DFT results

formula, symmetry, case, theory, remark, result, measured
Ta4AlB10, P6/mmm, -, r2SCAN, -, CIELAB lightness 82; CIELAB red-green coordinate a* 3; b* coordinate in CIELAB colour space 7; CIELAB chroma C* 7, -
monoclinic Sc₅Co₂(110), "C2/c, No. 15", slab thickness = 10.8 Å, PBEsol, -, DOS within ~0.2 eV of EF 1.064 states/eV per atom, -
Rb2MnF5, P4/mmm, -, r2SCAN+U, -, average vibrational frequency of the rubidium atoms 74 cm^-1; average vibrational frequency of the manganese atoms 310 cm^-1; average vibrational frequency of the fluorine atoms 260 cm^-1, -
trigonal PbPmInBr₆, "P3̄1c, No. 163", -, r2SCAN+rVV10, -, n-type DOS effective mass 4.9 m₀; effective DOS Nc (T = 300 K) 2.7e+20 cm^-3; energy difference between the first and second conduction bands 0.00 eV; hole effective mass mh* 1.4 m₀; hole density-of-states effective mass 1.4 m₀; effective valence band density of states (300 K) 4.2e+19 cm^-3, -
tetragonal ordered Ga₀.₅Al₀.₅Sb, "I4̄2d, No. 122", T = 600 K, r2SCAN+rVV10, -, phonon thermal conductivity 17 W/m-K; isotope-pure lattice thermal conductivity (LTC) 18 W/m-K; phonon thermal conductivity κph in grains of size 100 nm 5.1 W/m-K; thermal diffusivity due to phonons 12 mm²/s; constant-volume heat capacity 1.41 MJ/(m³ K); heat-capacity-weighted relative anharmonic linewidth (% of phonon frequency) 1.2, -
tetragonal ordered Hf₀.₅Zr₁.₅Zn, "P4/mmm, No. 123", -, r2SCAN, -, real part of the dielectric function at 633 nm -3.9; ε″(633 nm) 21, -
WC-type molybdenum monophosphide, -, -, r2SCAN, without LO-TO splitting, ω_max(Γ) 409 cm^-1, "highest zone-centre phonon = 409 cm⁻¹ (single crystal, Raman at room temperature)"
orthorhombic Ti₃Mn, "Immm, No. 71", at p = 3 GPa, r2SCAN, without LO-TO splitting, ω_max(Γ) 290 cm^-1, -
orthorhombic praseodymium scandium oxide (PrScO₃), "Pnma, No. 62", -, HSE06+D3, -, enthalpy of formation -3.72 eV/atom, -
monoclinic K₃YAc₂Te₆, "C2/m, No. 12", -, r2SCAN+rVV10, -, enthalpy of formation -1.72 eV/atom, -
Fr4FeSbCl12, P4/mmm, -, r2SCAN+U+rVV10, -, computed Eg 1.00 eV, -
TaS₂(0001) on top of SrTe(100), -, -, r2SCAN+rVV10 with HSE06 band edges, this method failed a lab check: a barrier's change between two metals on one substrate, electron injection barrier 2.17 eV; hole injection barrier 0.03 eV, -
tetragonal TaWNb₂Si₄P₄, "I4mm, No. 107", -, r2SCAN+SOC, -, cell volume per atom 14.9 Å^3/atom, -
MgPbHg2S4, I-42m, -, PET-OMAD-S (machine-learned potential), -, wavenumber of the lowest-lying optical phonon at the Brillouin zone centre (negative if imaginary) 19.98 cm^-1, -
hexagonal trinickel carbide (Ni₃C), "P6₃22, No. 182", "(101̄0) in-plane biaxial strain of +2.25%, no out-of-plane cell relaxation", HSE06, -, DOS within ~0.2 eV of EF 0.386 states/eV per atom; energy relative to the unstrained structure 13.44 meV atom⁻¹; mean biaxial stress (tension positive) 9.629 GPa, -
orthorhombic La₇In₃, "Immm, No. 71", -, r2SCAN, -, elastic modulus c44 17.6 GPa; elastic modulus c55 15.8 GPa; elastic modulus c66 21.3 GPa, -
monoclinic C₄H₆S₃, "P2₁/c, No. 14", -, r2SCAN with spin–orbit coupling, -, valence-band spin splitting 0.00 meV; coefficient α of the SOC-induced valence-band spin splitting 0.00 eV Å; spin splitting of the conduction band 0.00 meV; spin-splitting coefficient α for conduction electrons 0.00 eV Å, -
orthorhombic CaLuCuS₃, "Pnma, No. 62", -, r2SCAN, -, magnetization M 0.00 μ_B/atom, -
monoclinic ordered SnTe₀.₅Se₀.₂₅S₀.₂₅, "P2/m, No. 10", -, r2SCAN+rVV10, -, real part of the dielectric function at 633 nm -2.2; ε″(633 nm) 58, -
LaRhAs2, Cmcm, -, r2SCAN, -, bulk resistivity times mean free path along the axis where the product is largest 48.0 ×10⁻¹⁶ Ω m², -
Si6B7P7H36, R3, -, r2SCAN, -, ε∞ (r2SCAN) 1.50, -
monoclinic KAgMgS₂, "P2/c, No. 13", -, r2SCAN+rVV10, -, n-type DOS effective mass 0.72 m₀; effective DOS Nc (T = 300 K) 1.5e+19 cm^-3; energy difference between the first and second conduction bands 0.25 eV; hole effective mass mh* 0.73 m₀; hole density-of-states effective mass 1.1 m₀; effective valence band density of states (300 K) 3.1e+19 cm^-3, -
orthorhombic SrAu₁₀In, "Pmmm, No. 47", -, r2SCAN, -, In quadrupolar coupling magnitude 287 MHz; highest In NQR frequency 47.0 MHz, -
orthorhombic Nb₁₂RuAu₃, "Pmmm, No. 47", -, r2SCAN, -, electric field gradient Vzz at Ru 0.54 ×10²¹ V/m²; EFG asymmetry parameter η at the Ru site 0.19; Ru quadrupolar coupling magnitude 6.03 MHz; highest Ru NQR frequency 1.80 MHz, -
Ba3FeRu2O9, P63/mmc, at 600 K, r2SCAN+U, -, frequency at which the normalised accumulated lattice thermal conductivity for 100 nm crystallites reaches 50% 64 cm^-1; frequency at which the normalised accumulated lattice thermal conductivity for 100 nm crystallites reaches 90% 214 cm^-1, -
cubic ScCuCoGa, "F4̄3m, No. 216", -, HSE06, -, computed Eg 0.00 eV, -
hexagonal hafnium digermanide (HfGe₂), "P6₂22, No. 180", -, r2SCAN, -, reflectance at a wavelength of 450 nm 62 %; reflectance at a wavelength of 550 nm 60 %; reflectance at a wavelength of 633 nm 61 %; reflectance at a wavelength of 650 nm 60 %, -
orthorhombic CaCo₂Ga, "Pmma, No. 51", -, r2SCAN, -, mean Ca Bader volume 13.8 Å3; mean Co Bader volume 14.7 Å3; mean Ga Bader volume 24.9 Å3, -
tetragonal BeSnSb₂, "I4̄2d, No. 122", -, r2SCAN+rVV10 and r2SCAN, -, "largest squared electromechanical coupling factor for thickness-shear vibration 0.0 %; max. e31,f (clamped film) 0.02 C/m²; maximum piezoelectric energy-harvesting figure of merit (FOM) 0 GPa", -
trigonal ordered Cd₀.₇₅Hg₀.₂₅S₀.₂₅Te₀.₇₅, "P3m1, No. 156", under uniaxial strain of -0.5% in the [112̄0] direction, PBEsol, without LO-TO splitting, ω_max(Γ) 264 cm^-1, -
triclinic BaAu₂SnSe₃S, "P1, No. 1", T = 300 K, r2SCAN+rVV10, -, third-order force as a percentage of the second-order force for classical thermal displacements 22; percent of heat-carrying phonon scattering due to four-phonon processes 15; coherences' conductivity κC as a percentage of total lattice thermal conductivity 9, -
monoclinic In₂Zr₃Te₆, "C2/m, No. 12", -, r2SCAN+rVV10, -, centre of gravity of the occupied Te 5s states with respect to the Fermi energy -11.92 eV; Te 5p PDOS per atom integrated over occupied states 4.4; centre of gravity of the occupied Te 5p states with respect to the Fermi energy -3.52 eV, -